Ag₃BiO₃ (silver bismuth oxide) [No. 80]; DFT (r2SCAN); E_f: -0.56 eV per atom
W₂Mo₂Se₇S [No. 1]; r²SCAN+rVV10; mixing energy relative to WMoSe₄ and WMoS₄ in the Cm structure: 0.088 meV/atom
LiTl₂SrBr₅ (lithium thallium strontium bromide) [No. 36]; r²SCAN+rVV10; energy above hull (E_hull): 25 meV/atom; E_coh: 3.34 eV per atom; mass density: 5.29 g cm⁻³; ΔE_f with SOC: -1.560 eV per atom
Sr₂GeSb₂ [No. 14]; r²SCAN with spin–orbit coupling; energy separation of the spin-split valence bands: 0.00 meV; k-linear spin-splitting coefficient of the valence band: 0.00 eV Å; spin splitting Δ_CB: 0.00 meV; conduction-band spin-splitting constant α: 0.00 eV Å
Al7NP6 [I-4m2]; DFT (r2SCAN); E_f: -0.76 eV per atom
Ba₂Sc₂Si₂O [No. 139]; r²SCAN+rVV10; principal EFG component V_zz at the Ba site: 3.85 ×10²¹ V/m²; η_Q(Ba): 0.00; absolute value of the nuclear quadrupole coupling constant of barium: 22.0 MHz; position of the highest-frequency peak in the barium NQR spectrum: 11.0 MHz; principal EFG component V_zz at the Sc site: -1.32 ×10²¹ V/m²; η_Q(Sc): 0.80
Ga₃TiSn₂N₂ (gallium titanium tin nitride) [No. 156], on the lattice of Sc3TiSn2N2; hybrid DFT (HSE06); DOS within ~0.2 eV of E_F: 0.269 states/eV per atom
B2 MnZn [No. 221]; DFT (r2SCAN); volume: 14.1 Å^3/atom [experiment: volume = 14.47 Å³/atom (diffraction)]
Ni₃Ge₄ (nickel germanide) [No. 12]; DFT (r2SCAN); real part of the dielectric constant at a wavelength of 633 nm: 1.2; imaginary part of the dielectric function at 633 nm: 23
cubic SrTl(110) on top of orthorhombic Ag₃PS₄(100); r²SCAN+rVV10 (remark: this method failed a lab check: work of separation); W_sep: 1.28 J m⁻²
Sr₂InTiS₅ (strontium indium titanium sulfide) [No. 36]; r²SCAN and HSE06; elastic constant C44: 29.4 GPa; elastic constant C55: 29.5 GPa; elastic constant C66: 30.6 GPa
zirconium germanate [No. 125], -1% biaxial strain in the (001) plane; DSH; calculated minimum direct band gap: 6.658 eV